{"formula": "BN", "sg": "F-43m, #216", "case": "+2% biaxial strain in the (110) plane", "xc": "GFN1-xTB (tight binding)", "calculated energy band gap [eV]": 9.11, "experiment": "unstrained BN (cubic, F-43m): band gap 6.0 eV (uncertainty 0.5 eV, X-ray emission spectra)"}
{"formula": "LaOF", "sg": "F-43m, #216", "xc": "HSE06", "calculated energy band gap [eV]": 6.72}
{"formula": "BiK2CsF6", "sg": "Pmmm, #47", "xc": "an optimally tuned hybrid with spin-orbit coupling", "calculated energy band gap [eV]": 7.45}
{"formula": "Na5Rb", "sg": "P-3m1, #164", "xc": "LDA", "calculated energy band gap [eV]": 0.00}
{"formula": "InSc2N3", "sg": "P3m1", "xc": "HSE06", "calculated energy band gap [eV]": 2.73}
{"formula": "wurtzite SiGe", "sg": "P63mc", "xc": "HSE06@PBE", "calculated energy band gap [eV]": 0.97, "experiment": "Si0.5Ge0.5 (alloy, amorphous): optical gap 1.45 eV (film, hydrogenated a-Si,Ge:H, about 50 at.% Ge, glow discharge, Tauc plot)"}
{"formula": "Zn2Hf", "sg": "Fd-3m, #227", "case": "on the lattice of HfW2", "xc": "PBEsol", "calculated energy band gap [eV]": 0.00, "experiment": "unstrained Zn2Hf (cubic Laves, MgCu2 type, Fd-3m): band gap 0 eV (a metal, no gap)"}
{"formula": "beta-CrK2O4", "xc": "HSE06", "calculated energy band gap [eV]": 4.50}
{"formula": "Be2I3Cl", "sg": "C2, #5", "xc": "HSE06", "calculated energy band gap [eV]": 5.11}
{"formula": "rock-salt SrSe", "sg": "Fm-3m", "case": "-3% biaxial strain in the (001) plane", "xc": "WC", "calculated energy band gap [eV]": 1.86, "experiment": "unstrained SrSe (NaCl structure, Fm-3m): band gap 3.81 eV (2 K, indirect, X-Gamma)"}
{"formula": "InTl2Br3", "sg": "Amm2, #38", "xc": "r2SCAN+rVV10", "calculated energy band gap [eV]": 1.82}
{"formula": "K3CoO2(O2)", "sg": "Pmmm", "xc": "HSE06", "calculated energy band gap [eV]": 1.26}
{"formula": "Cs2I3Br", "sg": "C2/m, #12", "xc": "G0W0 with spin-orbit coupling", "calculated energy band gap [eV]": 3.48}
{"formula": "ScAlN2", "sg": "P3m1", "xc": "PBE", "calculated energy band gap [eV]": 3.13}
{"formula": "Bi3TlO4Cl2", "sg": "Amm2, #38", "xc": "HSE06", "calculated energy band gap [eV]": 2.57}
{"formula": "CuPbIO6", "sg": "P312, #149", "xc": "r²SCAN", "calculated energy band gap [eV]": 0.82}
{"formula": "B1 BaS", "case": "at 1.5 GPa", "xc": "PBEsol", "calculated energy band gap [eV]": 1.98, "experiment": "BaS (NaCl type, Fm-3m) at ambient pressure: band gap 3.81 eV (single crystal, 2 K, indirect, X conduction band to Gamma valence band)"}
{"formula": "Tl4Y3Ge", "sg": "I4/mcm, #140", "xc": "r²SCAN", "calculated energy band gap [eV]": 0.00}
{"formula": "rutile ZnF2", "xc": "HSE06@PBE", "calculated energy band gap [eV]": 6.08, "experiment": "band gap 7.0 eV"}
{"formula": "AlCu2LiP2", "sg": "P-4m2, #115", "xc": "r²SCAN", "calculated energy band gap [eV]": 0.10}
{"formula": "GaZr2P3O12", "sg": "R-3c, #167", "xc": "r²SCAN", "calculated energy band gap [eV]": 4.83}
{"formula": "hexagonal La2O2S", "case": "at 8 GPa", "xc": "PBEsol", "calculated energy band gap [eV]": 3.09}
{"formula": "InLuN2", "sg": "R-3m, #166", "xc": "HSEsol", "calculated energy band gap [eV]": 2.71}
{"formula": "AlBN2", "sg": "R3m", "case": "-1% biaxial strain in the (11-20) plane", "xc": "PBE", "calculated energy band gap [eV]": 3.13}
{"formula": "Pb5Tl2F12", "sg": "I4/mmm, #139", "xc": "DD-r2SCANH with spin-orbit coupling", "calculated energy band gap [eV]": 4.62}
{"formula": "otavite (CdCO3)", "sg": "R-3c", "xc": "HSE06", "calculated energy band gap [eV]": 4.78}
{"formula": "MgSiF6", "sg": "P312, #149", "xc": "GW (G0W0@r2SCAN)", "calculated energy band gap [eV]": 13.72}
{"formula": "Ti2RuAl5", "sg": "P4/mmm", "case": "on the lattice of W2RuAl5", "xc": "r²SCAN", "calculated energy band gap [eV]": 0.00}
{"formula": "NbKO2", "sg": "P-6m2, #187", "xc": "HSE06", "calculated energy band gap [eV]": 1.79}
{"formula": "Sc4Y3N7", "sg": "R-3m, #166", "case": "R-3m order with 43% unlike pairs", "xc": "PBE", "calculated energy band gap [eV]": 0.00}
{"formula": "Ga5P3As2", "sg": "R3m, #160", "case": "-1.5% uniaxial strain along [1-100]", "xc": "PBE", "calculated energy band gap [eV]": 0.76, "experiment": "unstrained GaAs0.4P0.6 (alloy, F-43m): band gap 2.1 eV (300 K)"}
{"formula": "Ho2TeS2", "sg": "Immm, #71", "xc": "r2SCAN+rVV10", "remark": "4f levels left out", "calculated energy band gap [eV]": 2.08}